Simulation summary

DFT (PBEsol) run on rhombohedral perovskite LaAlO3, at 3 GPa (remark: doubtful: the differences between the cells may be largely numerical noise or rounding) finished: min. optical phonon freq. at Γ (imag. as negative) = 26.95 cm^-1
HSE06 hybrid DFT run on MgSb2O4 [P42/mbc] finished: calculated direct band gap = 3.42 eV
RPA run on B4 ZnO finished: energy of the magnesium compound's zinc blende above its rock salt by the RPA = 306 meV per formula unit, energy of the host's rock salt above its zinc blende by the RPA = 158 meV per formula unit
r2SCAN+rVV10 run on CsCu3S2 [P-3m1] finished: formation enthalpy = -0.59 eV/atom
DFT (PBEsol) run on tetragonal SiS2 [I-42d], +1.5% biaxial strain in the (001) plane finished: calculated VBM–CBM gap = 2.97 eV
r2SCAN meta-GGA run on GaAl2SbAs2 [I-4m2] finished: m_e* = 0.19 m_0
r2SCAN meta-GGA run on LiPt7 [Fm-3m] finished: electronic density of states near the Fermi level (within about 0.2 eV) = 1.059 states/eV per atom
DFT (PBE) run on fcc Ir, +1.2% uniaxial strain along [001] finished: electronic density of states near the Fermi level (within about 0.2 eV) = 0.960 states/eV per atom, average band velocity magnitude at E_F = 7.684 10⁵ m/s, Drude plasma energy ħω_p averaged over directions = 10.41 eV, basal-plane Drude plasma energy ħω_p = 10.40 eV, unscreened plasma frequency along c = 10.44 eV, direction-averaged resistivity scaling figure of merit (ρ_0λ) = 3.729 10⁻¹⁶ Ω m² [expt.: Ir (Fm-3m): product of resistivity and mean free path 3.8 10⁻¹⁶ Ω m² (film, 295 K, by Fuchs' model, Fuchs-Sondheimer fit of resistivity against thickness)]
r2SCAN meta-GGA run on MoNi6Al [Fm-3m] finished: formation enthalpy = -0.18 eV/atom
r2SCAN meta-GGA run on NaLiB2O4 [I-4] finished: calculated density = 3.04 g/cm³, signed distance to the hull of all other phases (positive above) = 78 meV per atom, cohesive energy = 5.72 eV/atom
DFT (PBEsol) run on (001)-oriented La2CdSnO6 surface [P2_1/c], 12.0 Å film finished: average nearest-neighbor distance = 2.132 Å, film thickness t from the outermost nuclear positions = 10.88 Å, shortest interatomic distance = 1.986 Å
DFT-LDA run on YSbTe [P4/nmm] finished: magnetization M = 0.00 μ_B/atom